Computed values

BaLaCuTeS2 (Cmcm)
functional: r2SCAN+rVV10
electron effective mass along the a axis: 0.40 m0
electron mass parallel to the c-axis: 0.95 m0
me* along b: 1.7 m0

Mo5Zr (C2/m, monoclinic)
functional: DFT (r2SCAN)
G: 99.0 GPa
Young's modulus: 259 GPa
lateral contraction ratio ν: 0.31
density: 9.59 g/cm3
bulk modulus −V(∂P/∂V): 228 GPa
Ranganathan–Ostoja-Starzewski anisotropy index: 0.28

Ge7Se6Te (C2/m, monoclinic)
functional: DFT (r2SCAN)
unit-cell edge length a: 17.51 Å
b-axis lattice constant: 4.012 Å
c lattice constant: 9.810 Å
density: 5.769 g/cm3
average nearest-neighbor distance: 2.772 Å
∠(a, c) of the conventional cell: 112.0 deg

ZnPd3 (Pmmn, orthorhombic)
functional: DFT (r2SCAN)
L*: 82
CIE a*: 0.00
b*: 5
CIELAB chroma C*: 5

TiInCuS4 (Imma, orthorhombic)
functional: DFT (r2SCAN)
density: 4.33 g/cm3
formation energy ΔEcp relative to the most competing phases: 25 meV atom⁻¹
cohesive energy: 4.24 eV atom⁻¹

SnCuRh2 (P4/mmm, tetragonal)
functional: DFT (r2SCAN)
R(450 nm): 51 %
R(550 nm): 51 %
R(633 nm): 53 %
R(650 nm): 53 %

Mo6TlSe8 (R-3, rhombohedral)
functional: DFT (r2SCAN)
unscreened free-electron (Drude) plasma energy: 1.31 eV
minimum Drude plasma frequency over polarization directions: 1.24 eV
first (lowest) plasmon energy: 20.59 eV
solar absorptance of an opaque sample: 63 %
visible light transmittance of a 10 nm film: 33 %
hyperbolic spectral bandwidth Δ(ħω): 0.00 eV

CsCuBrCl (Cmcm)
functional: r2SCAN+rVV10
E(VB) − E(VB−1): 0.02 eV

ZrCu2Ca2S5 (C2/m, monoclinic), 300 K
functional: DFT (r2SCAN)
median phonon mean free path for heat conduction: 11 nm
median group velocity vg of the heat carriers: 2.6 km s⁻¹
median relaxation time of heat-carrying phonons: 4.2 ps

non-crystalline Y32.3Al8.6O55N4.1
functional: r2SCAN+rVV10
remark: a learned potential made the glass
Cahill-Watson-Pohl minimum thermal conductivity at T = 300 K: 0.99 W m-1 K-1
Cahill-Pohl minimum thermal conductivity at high temperature: 1.1 W m-1 K-1
P-wave velocity VP: 5.80 km s⁻¹
vT: 3.04 km s⁻¹

Ni6NbTa (Cmmm, orthorhombic)
functional: DFT (PBEsol)
ΔHf: -0.35 eV atom⁻¹

Ru2SeS3 (P2_1, monoclinic)
functional: DFT (r2SCAN)
first-order pressure coefficient of the electronic gap: -3.9 meV/GPa
theoretical slope of Eg versus the natural logarithm of volume: 0.67 eV
theoretical derivative of the smallest direct gap with respect to ln V: -0.14 eV
bulk modulus −V(∂P/∂V): 172 GPa

ZrIrCuAl (F-43m), (110) surface, 6.6 Å film
functional: hybrid DFT (HSE06)
DOS within ~0.2 eV of EF: 0.408 states/eV per atom

ZnCa (Cmcm, orthorhombic), sheared by +3.6% between the [100] and [010] axes
functional: DFT (r2SCAN)
remark: doubtful
average Fermi velocity: 4.946 10⁵ m/s

MoNb2HfO6 (R3, rhombohedral)
functional: DFT (r2SCAN)
DOS within ~0.4 eV of EF: 0.555 states/eV per atom

GeIrS3 (P2_1/m, monoclinic), (001) slab, top layer S, then S and Ge
functional: r2SCAN+rVV10
cleavage energy: 22.0 meV/Å²
mean of the two principal surface stresses (tension positive): 0.1 N/m

VSr2F6 (P2_1/c, monoclinic)
functional: r2SCAN+U
first-order pressure coefficient of the electronic gap: 155 meV/GPa
theoretical slope of Eg versus the natural logarithm of volume: -5.16 eV
theoretical derivative of the smallest direct gap with respect to ln V: -5.16 eV
log-log slope of magnetic moment versus volume: 0.00
bulk modulus −V(∂P/∂V): 33.3 GPa

SnAu2CaSe4 (I222, orthorhombic)
functional: r2SCAN and r2SCAN+rVV10
static dielectric constant ε0: 12.7

MgK2SiO4 (Pca2_1, orthorhombic), ion: Mn2+
functional: a hybrid's calculation of manganese's light (HSE06 ΔSCF on r2SCAN+U's structure, scaled to measurement)
Mn²⁺ emission energy: 2.28 eV

IrMg4La (Pmma, orthorhombic)
functional: DFT (r2SCAN)
electric field gradient Vzz at La: -4.95 ×10²¹ V/m²
magnitude of CQ(La): 24.7 MHz
highest La NQR frequency: 5.27 MHz

GaTiO3 (R-3, rhombohedral)
functional: DFT (r2SCAN)
net magnetic moment μ: 0.20 μ_B/atom

La6SbAs2Se3 (C2/m), 121Sb Mössbauer spectrum
functional: r2SCAN+rVV10
δ(Sb) relative to InSb: 1.15 mm/s
Sb quadrupole coupling constant: -0.68 mm/s
electric field gradient Vzz at Sb: 1.56 ×10²¹ V/m²
Sb quadrupolar asymmetry parameter ηQ: 0.24

CaMg2OsH8 (P-3m1)
functional: DFT (r2SCAN)
E_above_hull: 14 meV atom⁻¹
cohesive energy: 3.16 eV atom⁻¹
density: 4.12 g/cm3
E_form (SOC): -0.463 eV atom⁻¹

Ge4Si (Cm, monoclinic), V_Si⁰ defect (site 2 of 2), calculated in a cell of 50 atoms
functional: DFT (r2SCAN)
average nearest-neighbor outward relaxation at the defect site: -0.239 Å
largest displacement of a host atom: 0.336 Å

InAuZr (P-62m, hexagonal)
functional: DFT-LDA
DOS within ~0.2 eV of EF: 0.525 states/eV per atom

tetragonal PdS, gap: own, wavelength: 365, period: 100, width: 30, height: 150
functional: Meep, on r2SCAN
wire-grid PER at 365 nm: 27.9 dB
transmittance of the wire-grid polariser at a wavelength of 365 nm: 65 %

Cs2UO4 (I4/mmm), (100) surface, 10.9 Å film
functional: hybrid DFT (HSE06)
average nearest-neighbor distance: 2.307 Å
vertical distance between the film's topmost and bottommost nuclei: 8.927 Å
minimum nearest-neighbour distance: 1.828 Å

CsMnI2Cl (P4/mmm)
functional: r2SCAN+U+rVV10
E_above_hull: 48 meV atom⁻¹
density: 4.57 g/cm3
E_form (SOC): -1.440 eV atom⁻¹

IrBa3O6 (C2/m, monoclinic), (11-1) slab, top layer O, then Ba and, on the other side, top layer O, then BaIrO2
functional: DFT (r2SCAN)
mean surface energy γ: 0.80 J/m²
isotropic part of the mean tensile surface stress: 0.5 N/m

Ir2SrP2 (P3_221, trigonal), mobile electrons
functional: HSE06+SOC
thermoelectric power (TEP) at 300 K with doping of 1e+18 per cubic centimetre: -587 uV/K
thermoelectric power (TEP) at 300 K with doping of 1e+19 per cubic centimetre: -390 uV/K
thermoelectric power (TEP) at 300 K with doping of 1e+20 per cubic centimetre: -201 uV/K
thermoelectric power (TEP) at 300 K with doping of 1e+21 per cubic centimetre: -73 uV/K

Sc2C (Fd-3m)
functional: DFT (r2SCAN)
interband imaginary permittivity ε″ at 0.5 eV: 24
interband imaginary permittivity ε″ at 0.75 eV: 16
interband imaginary permittivity ε″ at 1 eV: 18
interband imaginary permittivity ε″ at 1.25 eV: 10
interband imaginary permittivity ε″ at 1.5 eV: 9.8
interband imaginary permittivity ε″ at 2 eV: 18

pyrite-type SnO2 (Pa-3)
functional: DFT (r2SCAN)
atomic volume: 11.1 Å³/atom
measured: SnO2 (P42/mnm): volume 11.92 Å³/atom (diffraction)